Calculated properties

hexagonal Dy(OH)3 in P63/m was studied in r²SCAN, where its specific heat at constant volume at 298 K equals 0.509 J/g·K.

Within r²SCAN, SrCa₂PdO₅ in Immm is found to have a theoretical band gap of 0.1 eV.

YCuOS in P4/nmm (at 5 GPa) was studied in r²SCAN, where its lowest zone-center optical phonon frequency (negative if imaginary) equals 68.69 cm-1, its orientationally averaged electronic relative permittivity εr,∞ equals 6.531, its n_avg (long-wavelength limit, mean over directions) equals 2.556 and its birefringence (ne − no) equals -0.202.

Within r²SCAN, SrLaCuS₃ in Cmcm is found to have an E_f of -1.9 eV per atom.

K₂Te (potassium telluride) in Fm-3m was studied in WC, where its theoretical lowest direct bandgap equals 2.375 eV.

Ni₂RhZn in Cmmm was studied in r²SCAN, where its net magnetic moment μ equals 0.2 Bohr magnetons per atom.

C8H12N2O3 in P-1 was studied in r2SCAN+rVV10, where its effective mass mn* for electrons 8° away from the a axis equals 3.4 m_0 and its me* at 8° from the (010) plane normal equals 19 m_0.

As measured, PbSO3 (P21/m) has a refractive index of 2.052 (at 589 nm, immersion liquids). PbSO₃ (lead(II) sulfite) in Pnma was studied in r2SCAN shifted to the HSE06 gap + SOC, where its refractive index n (λ → ∞) equals 2.07, its electronic dielectric constant equals 4.28, its index of refraction at 589 nm equals 2.13, its optical birefringence (λ → ∞) equals 0.025, its birefringence at 589 nm equals 0.036 and its νd equals 24.